Computed values

Q: What does DFT-r2SCAN give for In2TiO5 (space group Cmcm)?
A: The volume is 13.3 Å³/atom.

Task: estimate the DFT-PBEsol result for Ga₂Al₃As₄N (space group R3m, #160).
Answer: volume 20.1 Å³/atom

Q: What does MACE-MPA-0 (machine-learned potential) give for half-Heusler TmPtSb?
A: The volume is 23.3 Å³/atom.

Q: What does DFT-r2SCAN give for Ba₂PtPdGe₄ (space group Amm2, #38)?
A: The volume is 23.5 Å³/atom.

Q: What does DFT-HSE06 give for Sc₂W₂BC₂ (space group P1, #1) ((001)-plane biaxial strain: +1.6%)?
A: The volume is 13.6 Å³/atom.

Task: estimate the DFT-r2SCAN result for KNb5O8 (space group P4/m).
Answer: volume 12.8 Å³/atom

Q: What does r2SCAN+rVV10 give for RbK₅O₂Cl₂ (space group Amm2, #38)?
A: The volume is 26.8 Å³/atom.

Task: estimate the DFT-r2SCAN result for Ba₃LaBi₂O₉ (space group P-3m1, #164).
Answer: volume 17.2 Å³/atom

Q: What does DFT-r2SCAN give for CaCu₂Zn (space group P6₃/mmc, #194)?
A: The volume is 18.7 Å³/atom.

Task: estimate the DFT-r2SCAN result for TaVB (space group P42/mnm).
Answer: volume 12.7 Å³/atom

Task: estimate the DFT-r2SCAN result for Ta₅Mn₄Ir (space group P4/mmm, #123).
Answer: volume 14.5 Å³/atom

Q: What does DFT (LDA) give for CH4N2Te (space group P21212) (at 0.5 GPa)?
A: The volume is 12.1 Å³/atom.

Task: estimate the DFT-r2SCAN result for Ca3Si3O8(OH)2 (space group P-1).
Answer: volume 11.6 Å³/atom
Experimentally, it has a volume of 11.67 Å³/atom (diffraction).

Q: What does DFT-r2SCAN give for Sr6Ga2Bi (space group Immm)?
A: The volume is 38.4 Å³/atom.

Q: What does r2SCAN+rVV10 give for Ba₂CaAl₂As₄ (space group C2/m, #12)?
A: The volume is 26.7 Å³/atom.

Task: estimate the DFT-r2SCAN result for CaAl₂S₄ (space group Cccm, #66).
Answer: volume 22.0 Å³/atom

Q: What does r2SCAN+rVV10 give for K₅CaTaP₄ (space group Cc, #9)?
A: The volume is 29.6 Å³/atom.

Q: What does DFT-r2SCAN give for NbW₆Al (space group P4/mmm, #123) ((001)-plane biaxial strain: +1.6%)?
A: The volume is 16.3 Å³/atom.

Q: What does DFT-r2SCAN give for SrPbSn₂O₆ (space group R3, #146) (+0.8% [0001] uniaxial strain)?
A: The volume is 15.2 Å³/atom.

Task: estimate the MS-PBEl result for NbIrCo (space group P6₃/mmc, #194) (+1.2% [11-20] uniaxial strain).
Answer: volume 13.7 Å³/atom

Task: estimate the DFT-r2SCAN result for Bi₄Nb₂O₁₁ (space group P-1, #2).
Answer: volume 14.6 Å³/atom

Q: What does mBEEF give for Ca2SnP2 (space group Cmc21)?
A: The volume is 24.9 Å³/atom.

Q: What does r2SCAN+U give for Tl2CuNiCl6 (space group I4/mmm)?
A: The volume is 23.3 Å³/atom.

Q: What does r2SCAN+rVV10 give for Hg₂ZnSe₃ (space group Cc, #9)?
A: The volume is 26.6 Å³/atom.

Q: What does DFT-PBEsol give for BaAgAlF6 (space group P312) (at 1.5 GPa)?
A: The volume is 15.8 Å³/atom.

Task: estimate the DFT-r2SCAN result for LaP (space group Pm-3m, #221).
Answer: volume 24.3 Å³/atom
In the lab, LaP (Fm-3m) shows a volume of 27.34 Å³/atom (diffraction).

Q: What does DFT-r2SCAN give for AcOsH₅ (space group Cmcm, #63)?
A: The volume is 10.8 Å³/atom.

Task: estimate the MEAM (force field) result for MnFe₈Ni₃ (space group Pmmm, #47) (P = 2.5 GPa).
Answer: volume 11.5 Å³/atom

Task: estimate the DFT-HSE06 result for TiPt2Al (space group P4/mmm) (-2% biaxial strain in the (001) plane).
Answer: volume 14.3 Å³/atom

Q: What does DFT-HSE06 give for Zr₄MnFe₃ (space group P4/mmm, #123)?
A: The volume is 15.8 Å³/atom.

Q: What does SG4 give for TlHgNO₃Cl₂ (space group P6₃/mmc, #194) (remark: doubtful: it relaxed to a cell whose proportions differ from the given one's by over 8%)?
A: The volume is 21.0 Å³/atom.

Task: estimate the r2SCAN+U result for CoMn₇(PO₄)₁₂ (space group P1, #1).
Answer: volume 11.5 Å³/atom